crystal & symmetry & system & method & remark & result & lab value \\
\hline
AlIn$_{3}$Sb$_{4}$ & #215 & - & GGA-PBEsol & - & B$_{0}$ 45 GPa & - \\
Nd$_{5}$Li$_{16}$S$_{4}$Cl$_{23}$ & #216 & - & r²SCAN+rVV10 & 4f levels left out & calculated band-gap energy 3.86 eV & - \\
TmLaO$_{3}$ & #62 & - & r²SCAN & - & electronic part of the relative permittivity (ε$_{el}$) 4.26; minimum optical phonon frequency at q = 0 77 cm-1; highest Γ-point phonon frequency including LO–TO splitting 636 cm-1; mean wavenumber of the polar vibrational modes 121 cm-1 & - \\
TaRuPt & I4mm & - & r²SCAN & - & largest site-resolved magnetic moment 0.55 μ_B; volume magnetization μ$_{0M}$ 0.19 T; absolute DOS spin polarization at E$_{F}$ 25 %; ferromagnetic stabilization energy relative to the lowest competing magnetic order 12.2 meV per magnetic atom & - \\
monoclinic ordered CdS$_{0.25}$Se$_{0.25}$Te$_{0.5}$ & Pm & under 2 GPa pressure & PBE+D3 & - & calculated lowest direct bandgap 0.430 eV & - \\
Nb2WCN2 & P3m1 & - & PET-MAD-S 1.6 (machine-learned potential) & - & average volume per atom 10.8 Å^3/atom & - \\
zinc-blende GaAs & F-43m & -1.5% biaxial strain in the (001) plane & GGA-PBEsol & - & calculated band-gap energy 0.47 eV & unstrained GaAs (sphalerite, F-43m): band gap 1.43 eV (at Γ) \\
Mg2Ag & P-62m & - & GGA-PBE & - & net magnetization 0.00 μB/atom & - \\
Al$_{2}$PAs & #115 & -1% (001) biaxial strain & GGA-PBE & - & electron effective mass 0.30 m_0 & - \\
NiPtSi$_{4}$ & #166 & fixed CoNiSi$_{4}$ cell & LAK & - & DOS within ~0.2 eV of E$_{F}$ 0.262 states/eV per atom & - \\
CuY$_{2}$KS$_{4}$ & #63 & - & HSE & - & calculated band-gap energy 1.90 eV & - \\
Re$_{3}$B & #12 & - & r²SCAN & - & B$_{0}$ 382 GPa & Re3B (Cmcm): bulk modulus 393 GPa (synchrotron X-ray diffraction under pressure) \\
titanium monoaluminide & #187 & - & r²SCAN & - & DOS within ~0.2 eV of E$_{F}$ 1.156 states/eV per atom; mean Fermi velocity ⟨v$_{F}$⟩ 3.143 10⁵ m/s; polarization-averaged intraband plasma energy 4.795 eV; free-carrier plasma energy in the ab plane 5.292 eV; Drude plasma frequency for light polarized along c 3.604 eV; mean ρ$_{0}$ × λ over crystal directions 8.116 10⁻¹⁶ Ω m² & - \\
PbSc$_{3}$C & #221 & - & PET-OMAD-S (machine-learned potential) & - & B$_{0}$ 97 GPa & - \\
Ag2InVO5 & P4mm & - & GGA-PBEsol & - & calculated band-gap energy 0.00 eV & - \\
InSb2Te & R-3m & - & r²SCAN+rVV10 & - & net magnetization 0.00 μB/atom & - \\
TlOs2O6 & Fd-3m & - & GGA-PBE & - & theoretical density 8.56 g cm⁻³; E$_{compound}$ − E$_{competing}$ phases -49 meV/atom; cohesive energy (E$_{coh}$) 5.18 eV atom⁻¹; D(E$_{F}$) 0.30 per eV per atom & - \\
PtI3Cl & Cc & start: r²SCAN & G0W0 from r²SCAN & - & smallest direct quasiparticle gap from G0W0 on top of r2SCAN 1.52 eV; direct QP gap minus fundamental QP gap (G_0W_0 from r2SCAN) 0.10 eV & - \\
BeLiP & #129 & - & PET-OMAD-S (machine-learned potential) & - & average volume per atom 12.8 Å^3/atom & volume 13.15 Å³/atom (diffraction) \\
rocksalt zirconium(III) nitride & #225 & at p = 2.5 GPa & GGA-PBEsol & - & electron-phonon resistivity at 300 K 10.8 uOhm cm & ZrN (fcc, Fm-3m) at ambient pressure: resistivity 21 μΩ cm \\
Al$_{2}$GaN$_{3}$ & #139 & - & GGA-PBE & - & electron effective mass 0.46 m_0 & - \\
Al$_{3}$Ga$_{3}$N$_{5}$As & #8 & - & LAK & - & calculated band-gap energy 0.00 eV & - \\
CuAl$_{2}$ & #164 & - & rVV10 & - & DOS within ~0.2 eV of E$_{F}$ 0.274 states/eV per atom; mean Fermi velocity ⟨v$_{F}$⟩ 9.632 10⁵ m/s & - \\
Hg4SF2 & Pnn2 & - & r²SCAN+D4 & - & average volume per atom 20.9 Å^3/atom & - \\